{"formula": "monoclinic La(CN2)F", "sg": "P2_1/m, no. 11", "xc": "DFT (r2SCAN)", "highest phonon frequency ω_max [cm^-1]": 2183, "highest longitudinal-optic mode frequency at the Brillouin zone centre [cm^-1]": 2183, "phonon band center [cm^-1]": 478, "Debye temperature from the mean lattice vibrational frequency [K]": 917, "maximum phonon gap [cm^-1]": 689, "zero-point energy [meV atom⁻¹]": 88.9}
{"formula": "Ba2LaNbO6", "sg": "I4/m", "case": "-0.8% uniaxial strain along [100]", "xc": "PET-OMAD-S (machine-learned potential)", "wavenumber of the lowest-lying optical phonon at the Brillouin zone centre (negative if imaginary) [cm^-1]": -72.58}
{"formula": "In4GaP2As3", "sg": "C2", "case": "(100) surface, 9.3 Å film", "xc": "DFT (PBEsol)", "theoretical smallest direct gap [eV]": 0.902}
{"formula": "monoclinic selenium disulfide (SeS2)", "sg": "C2, no. 5", "xc": "r2SCAN+rVV10", "first-neighbor distance r(S–S) [Å]": 2.06, "closest Se–S contact distance [Å]": 2.24}
{"formula": "rhombohedral NaAg2YCl6", "sg": "R-3, no. 148", "xc": "DFT-LDA", "theoretical bandgap energy [eV]": 2.90}
{"formula": "tetragonal Cu4CoS4", "sg": "I-42m, no. 121", "xc": "DFT (r2SCAN)", "Drude plasma frequency [eV]": 0.52, "Fermi velocity vF (rms) [×10⁵ m/s]": 1.30, "ρ0 × λ [×10⁻¹⁶ Ω m²]": 255, "minimum plasma frequency [eV]": 0.48, "maximum plasma energy ħω_p [eV]": 0.58, "product of bulk resistivity and mean free path (ρ0λ) along the optimal axis [×10⁻¹⁶ Ω m²]": 200}
{"formula": "monoclinic Y2Pt6Si", "sg": "C2/m, no. 12", "xc": "DFT (r2SCAN)", "average QTAIM charge of Y [e]": 1.86, "average QTAIM charge of Pt [e]": -0.89, "average QTAIM charge of Si [e]": 1.59}
{"formula": "triclinic Rb2Bi(ClO4)5", "sg": "P-1, no. 2", "xc": "DFT (r2SCAN)", "CBM effective mass [m0]": 40.00}
{"formula": "orthorhombic lanthana (La2O3)", "sg": "Pbcn, no. 60", "xc": "SevenNet-l3i5 (machine-learned potential)", "formation energy [eV atom⁻¹]": -3.40, "observed": "La2O3 (P-3m1): formation enthalpy = -1794.1 kJ/mol, or -3.7189 eV/atom (298 K)"}
{"formula": "monoclinic lanthanum magnesium titanate (La2MgTiO6)", "sg": "P2_1/c, no. 14", "xc": "DFT (PBE)", "theoretical minimum direct band gap [eV]": 3.22}
{"formula": "rhombohedral Pb3Sb2S4Te2", "sg": "R-3m, no. 166", "xc": "DFT-LDA", "elastic constant C44 [GPa]": 34.66, "Poisson's ratio (Voigt–Reuss–Hill average)": 0.251}
{"formula": "monoclinic ordered Mg0.5Hg0.5Se", "sg": "Cm, no. 8", "xc": "r2SCAN+rVV10", "volume per atom [Å³ per atom]": 27.4}
{"formula": "zinc-blende GaN", "sg": "F-43m", "case": "+3% uniaxial strain along [111]", "xc": "DFT (r2SCAN)", "volume per atom [Å³ per atom]": 11.7, "observed": "unstrained GaN (P63mc): volume = 11.52 Å³/atom (diffraction)"}
{"formula": "tetragonal holmium phosphate (HoPO4)", "sg": "I4_1/amd, no. 141", "xc": "HSEsol", "remark": "4f levels left out", "theoretical minimum direct band gap [eV]": 8.13}
{"formula": "triclinic CuB2S4O16", "sg": "P-1, no. 2", "xc": "DFT (r2SCAN)", "modulus of rigidity [GPa]": 20.0, "elastic modulus [GPa]": 49.3, "negative ratio of transverse to axial strain": 0.23, "theoretical density [g/cm^3]": 2.84, "inverse volume compressibility [GPa]": 25.4, "universal anisotropic index": 3.4}
{"formula": "Bi(0001)/SiC(10−10) (4H structure) interface", "xc": "r2SCAN+rVV10", "remark": "this method failed its lab check", "ideal work of separation [J m⁻²]": 1.34, "adhesion energy Wad (capped at twice the metal's surface energy) [J m⁻²]": 0.62, "Young contact angle θY [°]": 0}